{"compound": "Sr2CrTaO6", "space_group": "I4/m, #87", "method": "r2SCAN+U", "heat of formation [eV per atom]": -3.21}
{"compound": "Fe2Se3", "space_group": "R-3c, #167", "method": "PBEsol+DMFT", "calculated bandgap energy [eV]": 0.00}
{"compound": "Ga2Se3 (010) [Cc]/Si (110) [Fd-3m] junction", "method": "r2SCAN+rVV10", "separation work [J/m^2]": 1.77, "minimum distance across the interface d_min [angstrom]": 2.38, "interface dipole barrier [eV]": -0.781}
{"compound": "Ag2CdSnSe2S2", "space_group": "Fmm2, #42", "system": "V_Ag defect, in the growth that favours it most", "method": "r2SCAN+rVV10 with HSE06 band edges", "midgap formation energy [eV]": 0.47}
{"compound": "Au2In", "space_group": "I4/mcm, #140", "method": "SevenNet-0 (machine-learned potential)", "lowest q = 0 optical phonon frequency ν_opt (minus sign if imaginary) [cm^-1]": 28.33}
{"compound": "Sc9Hf2Zr", "space_group": "Immm, #71", "system": "-2.25% uniaxial strain along [010]", "method": "r2SCAN meta-GGA", "maximum distance from Hf to its first-shell neighbors [angstrom]": 3.284, "strain averaged over the two transverse directions [%]": 0.859}
{"compound": "Sr2CaBi2", "space_group": "P-3m1, #164", "method": "r2SCAN+rVV10", "one-dimensional rms displacement of Sr atoms at 298 K [angstrom]": 0.131, "one-dimensional rms displacement of Ca atoms at 298 K [angstrom]": 0.147, "one-dimensional rms displacement of Bi atoms at 298 K [angstrom]": 0.120}
{"compound": "Ti2Co7", "space_group": "Fmmm, #69", "method": "r2SCAN meta-GGA", "remark": "doubtful", "DOS within ~0.2 eV of E_F [states/eV per atom]": 0.888, "spin polarisation in the vicinity of the Fermi level [%]": -47.08, "G_VRH [GPa]": 77.91, "VRH Young's modulus [GPa]": 204.0, "largest single-site spin moment (m_max) [μ_B]": 1.816, "ν_H": 0.309}
{"compound": "F-43m InP(100) on F-43m CuBr(100), fit 2", "method": "r2SCAN+rVV10", "closest atomic contact across the interface [angstrom]": 2.16}
{"compound": "BaTi(AsO4)2", "space_group": "C2/m, #12", "method": "HSE06 hybrid DFT", "calculated lowest direct bandgap [eV]": 4.38, "calculated E_g (with SOC) [eV]": 4.35}
{"compound": "ZnGeAs2 (110) [I-42d]/CuBr (110) [F-43m] interface", "method": "r2SCAN+rVV10 with dielectric-dependent hybrid r2SCAN band edges", "remark": "not checked against measurements", "valence band step from CuBr to ZnGeAs2 [eV]": 0.86, "conduction band step from CuBr to ZnGeAs2 [eV]": -0.84}
{"compound": "corundum-type Mg4Nb2O9", "method": "r2SCAN meta-GGA", "temperature derivative of the conduction band minimum energy at 300 K without thermal expansion [meV/K]": -0.25, "zero-point renormalization of the conduction band minimum at fixed lattice parameters [meV]": -311, "conduction band edge shift at 300 K (fixed lattice) [meV]": -340}
{"compound": "FeCoNi2", "space_group": "P4/mmm, #123", "method": "r2SCAN meta-GGA", "closest Fe–Co contact distance [angstrom]": 2.46, "smallest nickel–nickel separation d_min [angstrom]": 2.46}
{"compound": "BaFeCoAs2", "space_group": "I-4m2, #119", "method": "r2SCAN with spin–orbit coupling", "Fe orbital moment for magnetization along [1 −1 0] [μ_B]": 0.070, "Co orbital moment for magnetization along [1 −1 0] [μ_B]": 0.088, "Co orbital magnetic moment (spin quantization axis along c) [μ_B]": 0.102}
{"compound": "Li2Mn(CO3)(SO4)", "space_group": "P21/m", "method": "r2SCAN+U", "energy above the convex hull [meV/atom]": 79, "density ρ [g cm⁻³]": 2.65}
{"compound": "ScCoH3", "space_group": "Cmcm, #63", "method": "r2SCAN meta-GGA", "calculated lowest direct bandgap [eV]": 0.53}
{"compound": "tetragonal NaBH4", "space_group": "P42/nmc, #137", "system": "H_i defect", "method": "r2SCAN with HSE06 band edges", "E_ZPL (hole capture, initial charge -1) [eV]": 4.02, "relaxation energy for hole capture in charge state -1 [eV]": 1.94, "peak emission energy E_em for hole capture at charge -1 (if radiative) [eV]": 2.08, "emission linewidth at 300 K for hole capture by the -1 charge state [eV]": 0.87}
{"compound": "MgCdSe2", "space_group": "P-4m2, #115", "method": "r2SCAN meta-GGA", "temperature derivative of the conduction band minimum energy at 300 K without thermal expansion [meV/K]": -0.24, "zero-point renormalization of the conduction band minimum at fixed lattice parameters [meV]": -32, "conduction band edge shift at 300 K (fixed lattice) [meV]": -89}
{"compound": "IrGa/SiGe (110)", "method": "r2SCAN meta-GGA", "interfacial energy [J/m^2]": 0.30}
{"compound": "Cs2SrMgSb2", "space_group": "Ibam, #72", "method": "r2SCAN+rVV10", "mean Bader charge on cesium atoms [e]": 0.69, "mean Bader charge on strontium atoms [e]": 1.32, "mean Bader charge on magnesium atoms [e]": 1.50, "mean Bader charge on antimony atoms [e]": -2.10}
{"compound": "Gd5Po2O10Cl3", "space_group": "C2/m, #12", "method": "r2SCAN meta-GGA", "heat of formation [eV per atom]": -2.80}
{"compound": "Rb2CdBr3Cl", "space_group": "Immm, #71", "method": "r2SCAN+rVV10", "Rb-site V_zz [×10²¹ V/m²]": -0.95, "asymmetry parameter of the electric field gradient at Rb": 0.40, "magnitude of C_Q(Rb) [MHz]": 3.08, "highest ν_NQR(Rb) [MHz]": 1.58, "Cd-site V_zz [×10²¹ V/m²]": -2.63, "asymmetry parameter of the electric field gradient at Cd": 0.37}
{"compound": "Rb3Pd2O6", "space_group": "R-3, #148", "method": "r2SCAN meta-GGA", "degree of transport spin polarisation [%]": -100}
{"compound": "Mn2Co4AlGe", "space_group": "P4/mmm, #123", "method": "DFT (PBEsol)", "mean atomic volume [Å3/atom]": 11.2}
{"compound": "Lu2Co(SO4)2(TeO3)2", "space_group": "P-1, #2", "method": "r2SCAN+U", "C11 [GPa]": 137, "C12 [GPa]": 31.0, "C13 [GPa]": 39.7, "C22 [GPa]": 75.4, "C23 [GPa]": 24.8, "C33 [GPa]": 61.3}
{"compound": "δ-YH2", "space_group": "Fm-3m", "observed": "volume = 12.02 Å³/atom (diffraction)", "method": "r2SCAN+rVV10", "mean atomic volume [Å3/atom]": 11.6}
{"compound": "In2Te2Se", "space_group": "I41md, #109", "method": "r2SCAN with spin–orbit coupling", "intrinsic Seebeck coefficient at 900 K with DOS scattering [uV/K]": 143}
{"compound": "(0 0 1)-oriented Ba4Nb25O40 surface", "space_group": "P2/m, #10", "method": "r2SCAN meta-GGA", "specific surface energy [J/m^2]": 0.70}
{"compound": "CmPoBr", "space_group": "P4/nmm", "method": "r2SCAN+rVV10", "N_V (300 K) [per cm³]": 1.6e+19, "VB1–VB2 splitting in the spin channel of the VBM [eV]": 0.00, "splitting between the highest spin-up and highest spin-down valence states [eV]": 0.34}
{"compound": "Y2Ni2In", "space_group": "Cmmm", "method": "r2SCAN meta-GGA", "intrinsic resistivity at 300 K [μΩ cm]": 18.0}
{"compound": "YCr4C4", "space_group": "I4/m, #87", "method": "r2SCAN meta-GGA", "shear modulus G [GPa]": 108, "Young's modulus E [GPa]": 275, "Poisson's ratio σ": 0.27, "density ρ [g cm⁻³]": 5.89, "hydrostatic bulk modulus [GPa]": 200, "Ranganathan–Ostoja-Starzewski anisotropy index": 0.22}
{"compound": "Pt5Sn", "space_group": "C2/m, #12", "method": "r2SCAN meta-GGA", "mean atomic volume [Å3/atom]": 16.0}